First-principles data

CuCrS2 in R3m
functional: AM05
largest spin moment on one atom: 2.949 μB
lab value: ordered moment = 2.37 μB (for Cr, by neutron diffraction)

Sc3Y2Ga2N7 in R3m, +1.2% biaxial strain in the (0001) plane
functional: EV93
mean electron effective mass: 0.40 m_e